DFT results

Calculations on cubic FeTaF6 in Fm-3m (-1% uniaxial strain along [001]) with CHGNet 0.3.0 (machine-learned potential) yield a lowest optical phonon frequency at Γ (imaginary shown as negative) of -60.15 cm^-1.

Calculations on orthorhombic RbK2CdF5 in Immm with r²SCAN yield an E_hull of 21 meV per atom, a crystal binding energy relative to isolated atoms of 3.67 eV/atom and a ρ of 3.63 g/cm3.

With HSE, we obtain for Zn2P2S6 in C2/m a calculated VBM–CBM gap of 3.18 eV. Experimentally, Zn2P2S6 (C2/m) has a band gap of 3.5 eV.

Calculations on orthorhombic AlBiS in Cmc21 (-3% biaxial strain in the (001) plane) with SCAN (remark: doubtful) yield an E(ε) − E(0) of 15.91 meV per atom.

Calculations on trigonal KNaCu2Se2 in P-3m1 (-1% biaxial strain in the (0001) plane) with PET-OMAD-S+D3(BJ) (machine-learned potential) yield an E(ε) − E(0) of 2.176 meV per atom and a ⟨σ_∥⟩ (tension positive) of -1.783 GPa.

Calculations on a Sc vacancy in calcite-type ScBO3 in R-3c with r2SCAN with HSE06 band edges yield a no-phonon line energy for electron trapping by the defect in charge state -2 of 4.03 eV, a relaxation energy E_rel (electron capture, initial charge -2) of 1.40 eV, a mean phonon energy ħω for electron capture at q = -2 of 89 meV, a lower bound on the HR factor for electron capture at charge -2 of 15.6, a classical activation energy for non-radiative electron capture by a centre of charge -2 of 1.24 eV and a luminescence peak if a centre of charge -2 captures an electron radiatively of 2.63 eV.

With r²SCAN, we obtain for monoclinic Zr6ON5 in C2/m a bulk modulus B_0 of 248 GPa.

With HSE, we obtain for PdAl2 in Fm-3m (+3.6% biaxial strain in the (001) plane) a calculated VBM–CBM gap of 0.00 eV.

With r²SCAN, we obtain for VCoNi2 in I-4m2 a size of the Co NMR quadrupolar coupling C_Q of 12.5 MHz and a highest pure quadrupole resonance frequency of cobalt of 2.67 MHz.

With HSE, we obtain for a defect pair of an O interstitial and Si substituting for Ga in monoclinic Ga2O3 a metastable (0/+1) level relative to the valence band maximum of 3.32 eV, a metastable (0/+1) level's depth below the conduction band minimum of 0.87 eV, a metastable (−1/0) level relative to the valence band maximum of 2.36 eV and a metastable (−1/0) level's depth below the conduction band minimum of 1.82 eV.

Calculations on tetragonal Sr2GeSiN4 in I-4 with HSE yield a calculated VBM–CBM gap of 4.77 eV.

With HSE06 + SOC, we obtain for electrons in CdGaON in Pca21 a maximum S²σ/τ at room temperature of 1.8 ×10¹⁰ W/(m K² s), a maximum S²σ/τ at 600 K of 4.8 ×10¹⁰ W/(m K² s) and a maximum S²σ/τ at 900 K of 8.7 ×10¹⁰ W/(m K² s).

Calculations on the Ge–Si0.4375Ge0.46875Sn0.09375 heterointerface on Ge(001) with HSE06 + SOC yield a valence band offset ΔE_v (positive if lower in Si0.4375Ge0.46875Sn0.09375) of 0.243 eV, a calculated bandgap of Ge of 0.716 eV and a calculated bandgap of Si0.4375Ge0.46875Sn0.09375 of 0.820 eV.

With r²SCAN, we obtain for tetragonal Ni3Zn2Al in P4/mmm an average QTAIM atomic volume of Ni of 14.0 Å^3, an average QTAIM atomic volume of Zn of 11.3 Å^3 and an average QTAIM atomic volume of Al of 5.3 Å^3.

Calculations on tetragonal HfTa2Ru3 in P4/mmm with r²SCAN yield a total spin moment M_spin with spin–orbit coupling (SOC) of 0.92 μB per formula unit.

Calculations on cubic Co2GaAl in Fm-3m with r²SCAN yield a shear elastic modulus of 118 GPa, a Young's modulus of 289 GPa, a Poisson's ratio (μ) of 0.23, a ρ of 7.74 g/cm3, a bulk modulus of 178 GPa and a universal elastic anisotropy (A_U) of 0.31.

With r²SCAN, we obtain for a (001) slab of tetragonal PaP2 in P4/nmm (P termination above Pa) a P surface-atom displacement along the outward normal, referenced to the slab center of 0.07 Å.

Calculations on Ni2PtP in Cmcm with r²SCAN yield an unscreened Drude ħω_p of 4.15 eV, a lowest unscreened intraband plasma energy over electric-field directions of 3.47 eV, a lowest plasmon frequency of 21.85 eV, a −ε′/ε″ (633 nm) of 0.13, an opaque-surface solar absorptance α_sol of 44 % and a light transmittance τ_v of a 10 nm layer of 28 %.

With r²SCAN, we obtain for triclinic SrAgW2O8 in P-1 an AFM ordering temperature (T_N) of 45 K, a magnetic ordering temperature in the mean-field approximation of 135 K, a Θ_CW of -143 K, a spin wave (SW) bandwidth W_SW of 105 meV, a maximum spin wave speed c_max of 91 km/s and a magnon velocity (minimum) of 4.8 km/s.

Calculations on CuPt-ordered Ga2AsP in R3m with a thermal average over PBEsol's bands (fitted to HSE06's) yield a m*_cond (electrons) of 0.17 m₀.

Calculations on sodalite-type Ca4Al6O13 with r²SCAN yield a STH binding energy of 1.03 eV and a self-trapped hole (STH) level above E_v of 2.14 eV.

Calculations on Ag3As2 in P3 with r2SCAN+rVV10 yield a ρ of 8.20 g/cm3, a ΔE vs. competing phases of 44 meV per atom, a crystal binding energy relative to isolated atoms of 3.08 eV/atom and a D(E_F) of 0.24 per eV per atom.

Calculations on orthorhombic CrMo2Co6Zn3 in Cmmm with SevenNet-l3i5 (machine-learned potential) yield an arithmetic mean of the Voigt and Reuss shear moduli of 56.65 GPa, a VRH-averaged elastic modulus E of 154.8 GPa, a ν_H of 0.367, a longitudinal sound velocity v_l (polycrystalline) of 5.471 km/s, a transverse sound velocity v_t of the polycrystalline aggregate of 2.511 km/s and a Θ_D (elastic) of 365.7 K.

Calculations on n-type carriers in tetragonal MgZn3S4 in I-42m with HSE06 + SOC yield a maximum S²σ/τ at room temperature of 1.9 ×10¹⁰ W/(m K² s), a maximum S²σ/τ at 600 K of 5.2 ×10¹⁰ W/(m K² s) and a maximum S²σ/τ at 900 K of 9.4 ×10¹⁰ W/(m K² s).